DFT results

With DFT (r2SCAN), we obtain for Mg3V2Al18 (Fd-3m) a NN V–Al separation of 2.57 Å, a nearest-neighbour spacing d(Al–Al) of 2.69 Å, a NN Mg–Al separation of 3.10 Å and a nearest-neighbour spacing d(Mg–Mg) of 3.13 Å.
Calculations on Sc6PtAu5 (Immm) with DFT (r2SCAN) yield an interband ε2 at 0.5 eV of 67, an interband ε2 at 0.75 eV of 24, an interband ε2 at 1 eV of 11, an interband ε2 at 1.25 eV of 6.4, an interband ε2 at 1.5 eV of 5.6 and an interband ε2 at 2 eV of 4.9.
Calculations on SrPdPt3B (P6/mmm) with DFT (r2SCAN) yield an unscreened Drude plasma frequency ħω_p of 3.94 eV, a minimum unscreened plasma energy over polarizations of 3.88 eV, a plasmonic quality factor −ε1/ε2 at 633 nm of 0.10, a percentage of solar radiation absorbed by an opaque slab of 40 %, a visible light transmission (VLT) through a 10 nm film of 25 % and a width of the hyperbolic region of 0.00 eV.
Calculations on Rb2HgSnTe4 (I-42m) with r²SCAN+rVV10 and r²SCAN yield a maximum TSM electromechanical coupling k² of 1.9 %, a maximum effective transverse piezoelectric coefficient e31,f of 0.16 C/m2 and a max. energy harvesting FoM of 0.27 GPa.
Calculations on a neutral Cr vacancy in Ti3Cr2C2N3 (R-3m) (simulation box of 40 atoms) with hybrid DFT (HSE06) yield a total spin moment ms of the cell of 18.22 μB and a largest local spin magnetic moment μ_spin of 2.546 μB.
Calculations on SrSn2As2(0001) (R-3m) deposited on Y3Ge4(001) (Cmcm) with r²SCAN+rVV10 yield a work of separation of 0.79 J m⁻², a shortest interatomic distance across the interface of 2.87 Å and a contact potential difference (CPD) of 0.68 eV.
With r²SCAN+U, we obtain for BaMn2O3 (Immm) (300 K) a frequency ω at which the normalized cumulative κL reaches 50% of 60 cm-1 and a frequency ω at which the normalized cumulative κL reaches 90% of 251 cm-1.
Calculations on Sc4Ni3Rh (Pmmm) with DFT (r2SCAN) yield an a-axis resistivity at room temperature of 12 μΩ·cm, a 300 K resistivity in the b direction of 8.3 μΩ·cm and a c-axis resistivity at room temperature of 8.8 μΩ·cm.
With hybrid DFT (HSE06), we obtain for CrO(SO4) (Pnma) a calculated band gap Eg of 1.59 eV.
Calculations on vacancy-assisted diffusion of substitutional Au on Rh sites in Rh with DFT (r2SCAN) yield a 3D migration barrier of 1.91 eV, a highest TS energy among impurity hops of 1.29 eV, a diffusional activation energy of 3.47 eV, a monovacancy formation energy of 1.81 eV and a vacancy–solute binding energy (positive values indicate attraction) of 0.24 eV.
As measured, unstrained LaSO (Cmce) has a band gap of 2.56 eV (powder, diffuse reflectance). Calculations on LaSO (Cmce) (+2.4% shear, axes [100] and [001]) with evGW0@r²SCAN yield a calculated band gap Eg of 3.28 eV.
Calculations on ScCo2Hf (Fm-3m) with DFT (r2SCAN) yield a N(E) within ~0.2 eV of EF of 0.368 states/eV per atom, an average Fermi velocity of 6.042 10⁵ m/s, an electron spin polarization in an energy window around EF of 60.63 % and a largest local spin magnetic moment μ_spin of 1.198 μB.
With DFT (r2SCAN), we obtain for Nb14RuPt (Cmmm) an elastic shear modulus of 50.7 GPa, a tensile modulus of 140 GPa, a Poisson's ratio ν of 0.38, a density of 9.49 g/cm^3, a bulk modulus under hydrostatic loading of 193 GPa and a universal anisotropy index A^U of 0.65.
With hybrid DFT (HSE06), we obtain for half-Heusler YPdBi (F-43m) an electronic contribution to the dielectric constant of 20.0, a n of 4.47, a linear birefringence of 0.000, a below-gap reflectance of 0.403 and an electronic polarizability αe of 15.4 Å³ per formula unit.
With r²SCAN+rVV10 with HSE06 band edges, we obtain for Co on Ca's site in Ca2SiSe4 (Pnma) (site 4a at 0 0 0) an E(+/0) - E_VBM of 0.62 eV, a donor ionization energy (+/0) of 2.84 eV, an acceptor ionization energy (0/-) of 2.38 eV and an E_CBM - E(0/-) of 1.07 eV.
With DFT (r2SCAN), we obtain for RaGeO3 (P212121) an E_above_hull of 5 meV per atom, an E_coh of 5.20 eV atom⁻¹, a density of 6.34 g/cm^3 and an E_form (SOC) of -2.430 eV atom⁻¹.
Calculations on Sc6MoAs2 (P-62m) with DFT (r2SCAN) yield an unscreened Drude plasma frequency ħω_p of 1.19 eV, a minimum unscreened plasma energy over polarizations of 1.07 eV, a lowest volume plasmon energy Ep of 15.79 eV, a plasmonic quality factor −ε1/ε2 at 633 nm of 0.11, a percentage of solar radiation absorbed by an opaque slab of 49 % and a visible light transmission (VLT) through a 10 nm film of 31 %.
With r²SCAN with HSE06 band edges, we obtain for Sc vacancy in YScO3 (Pnma) (in the growth that favours it most) (remark: further charges may be stable) a formation energy with the Fermi level at midgap of 0.13 eV.
Calculations on Cs2Zr(PO4)2 (P-3m1) with hybrid DFT (HSE06) yield a calculated band gap Eg of 5.99 eV.
With r²SCAN+rVV10, we obtain for Fr2Pd3Po4 (Fmmm) an average Bader volume per Fr atom of 42.3 Å^3, an average Bader volume per Pd atom of 23.7 Å^3 and an average Bader volume per Po atom of 40.2 Å^3.
Experimentally, ZrSnS3 (Pnma) has a = 9.188, b = 3.717, c = 13.839 Å (295 K, diffraction, on the paper's own axes). With r²SCAN+rVV10, we obtain for ZrSnS3 (Pnma) a cell length a of 9.303 Å, a cell parameter along the b axis of 3.728 Å and a c-axis lattice parameter of 13.830 Å.
Calculations on Sr3P6O6N8 (P-3) (at 300 K) with DFT (r2SCAN) yield a heat-carrier mean free path (median) of 12 nm, a median velocity of the phonons responsible for heat conduction of 2.7 km s⁻¹ and a median lifetime of heat-carrying phonons of 5.2 ps.
Calculations on Cs4K3NaF8 (R-3m) with hybrid DFT (HSE06) yield a calculated band gap with SOC of 7.53 eV.
Calculations on a Mg vacancy in Mg2HgZnS4 (I-42m) with hybrid DFT (HSE06) yield an E(4+/2+) - E_VBM of 0.34 eV, an E_CBM - E(4+/2+) of 2.44 eV, an E(2+/0) - E_VBM of 1.02 eV, an E_CBM - E(2+/0) of 1.77 eV, an E(0/2-) - E_VBM of 1.44 eV and an E_CBM - E(0/2-) of 1.34 eV.